{"compound": "Hf4Ta2N5", "space_group": "R-3m", "method": "r2SCAN", "calculated energy gap [eV]": 0.0}
{"compound": "calcium lutetium selenide (CaLu2Se4)", "space_group": "#166", "method": "HSE06+D3", "calculated energy gap [eV]": 2.3}
{"compound": "CaSiN2", "space_group": "#122", "method": "DD-RSH-CAM", "calculated energy gap [eV]": 6.3, "lab value": "CaSiN2 (orthorhombic, Pbca): optical gap 4.16 eV (powder, diffuse reflection spectrum)"}
{"compound": "cadmium scandium tantalum oxide (Cd2ScTaO6)", "space_group": "#14", "method": "r2SCAN", "calculated energy gap [eV]": 3.3}
{"compound": "AgNCO", "space_group": "#160", "method": "HSE06@PBE", "calculated energy gap [eV]": 3.4}
{"compound": "ZrSiC2", "space_group": "#160", "system": "+0.75% uniaxial strain parallel to [0001]", "method": "PBEsol+SOC", "calculated energy gap [eV]": 0.9}
{"compound": "2H-WTe2", "space_group": "P63/mmc", "system": "sheet, 4 layers", "method": "rev-vdW-DF2", "calculated energy gap [eV]": 0.9, "lab value": "WTe2 (1T', 6-layer polytype): band gap 0.06 eV (quantum spin Hall monolayer on bilayer graphene/6H-SiC, ARPES)"}
{"compound": "beta-cristobalite SiO2", "space_group": "#122", "system": "+2% uniaxial strain parallel to [001]", "method": "GW (G0W0@PBE)", "calculated energy gap [eV]": 8.9, "lab value": "unstrained SiO2 (phase not stated): band gap 9.0 eV (300 K)"}
{"compound": "antifluorite Mg2Ge", "space_group": "#225", "system": "3 GPa", "method": "HSE06", "calculated energy gap [eV]": 0.5, "lab value": "Mg2Ge (CaF2 type, Fm-3m) at ambient pressure: band gap 0.57 eV (indirect, optical)"}
{"compound": "rhombohedral ZnIn2S4", "space_group": "R3m", "method": "optB86b-vdW", "calculated energy gap [eV]": 0.2, "lab value": "band gap 2.86 eV (single crystal, optical absorption at room temperature)"}
{"compound": "lutetium copper sulfide (LuCuS2)", "space_group": "#62", "method": "HSE06", "calculated energy gap [eV]": 2.7}
{"compound": "MgNiN", "space_group": "P-6m2", "method": "PBEsol", "calculated energy gap [eV]": 0.0}
{"compound": "CuF3", "space_group": "R-3c", "method": "r2SCAN", "calculated energy gap [eV]": 1.8}
{"compound": "MoAg", "space_group": "P4/nmm", "system": "on the lattice of ZrAg", "method": "PBE", "calculated energy gap [eV]": 0.0}
{"compound": "zinc-blende CdSe", "space_group": "F-43m", "system": "start: r²SCAN", "method": "GW (G0W0@r²SCAN)", "calculated energy gap [eV]": 1.7, "lab value": "band gap 1.7 eV (zincblende, 300 K)"}
{"compound": "alpha-NaS", "system": "under biaxial strain of +1.6% in the (0001) plane", "method": "PBE", "calculated energy gap [eV]": 0.9}